Calculated properties

RhCoZr$_{6}$ (#139)
functional: DFT (r2SCAN)
spectral width of the indefinite-permittivity range: 0.00 eV
mean ε2 over 800–2500 nm (interband only, no Drude term): 52

Cu$_{2}$C$_{3}$N$_{3}$H$_{3}$I$_{2}$ (#36)
functional: DFT (r2SCAN)
elastic stiffness constant C$_{11}$: 33.2 GPa
elastic stiffness constant C$_{12}$: 10.6 GPa
elastic stiffness constant C$_{13}$: 5.3 GPa
elastic stiffness constant C$_{22}$: 30.3 GPa
elastic stiffness constant C$_{23}$: 12.6 GPa
elastic stiffness constant C$_{33}$: 30.5 GPa

ordered Cd$_{0.5}$Zn$_{0.5}$Se$_{0.25}$Te$_{0.75}$ (#160)
functional: Stillinger-Weber (force field)
atomic volume: 29.4 A^3/atom

Hf$_{4}$CuSi$_{4}$/BeTe(001) stack
functional: r²SCAN with HSE06 band edges
remark: this method failed its lab check
electron injection barrier: 1.72 eV
hole injection barrier: 0.69 eV

AlMg$_{2}$AgTe$_{4}$ (#121), vacant aluminum site
functional: r²SCAN+rVV10 with HSE06 band edges
number of unpaired electrons per defect of charge +2: 1
number of unpaired electrons per defect of charge +1: 0.00
number of unpaired electrons per defect of charge 0: 1
number of unpaired electrons per defect of charge -1: 2
number of unpaired electrons per defect of charge -2: 1
number of unpaired electrons per defect of charge -3: 0.00

Cu$_{2}$KAsBr$_{6}$ (#148)
functional: r²SCAN+rVV10 shifted to the HSE06 gap
n$_{o}$(589 nm): 2.49
refractive index along the c axis at 589 nm: 2.13

BaSc2Si3O10 (P21/m)
functional: DFT (r2SCAN)
high-frequency dielectric constant: 3.25
vibrational part of the static dielectric constant: 6.91
index of refraction (n): 1.80
birefringence Δn: 0.046
electronic zero-frequency reflectivity R(0): 0.082
α$_{el}$: 20.3 Å³ per formula unit

MnCsPO$_{3}$F$_{3}$ (#20)
functional: hybrid DFT (HSE06)
calculated lowest direct bandgap: 3.17 eV

BaMg2Sb2 (P-3m1)
functional: hybrid DFT (HSE06)
calculated energy band gap: 1.36 eV

TiSb (#198)
functional: DFT (r2SCAN)
atomic volume: 19.6 A^3/atom
expt.: TiSb (P63/mmc): volume = 22.91 Å³/atom (diffraction)

MnPdRhFe (#119), at 9 GPa
functional: PBEsol+DMFT
max. long-lived d moment (PM state): 3.455 μB
largest instantaneous d-shell moment m$_{inst}$: 3.650 μB

V$_{2}$YLaO$_{8}$ (#119)
functional: DFT (r2SCAN)
high-frequency dielectric constant: 3.95
vibrational part of the static dielectric constant: 8.05
index of refraction (n): 1.99
birefringence Δn: 0.196
electronic zero-frequency reflectivity R(0): 0.109
α$_{el}$: 20.2 Å³ per formula unit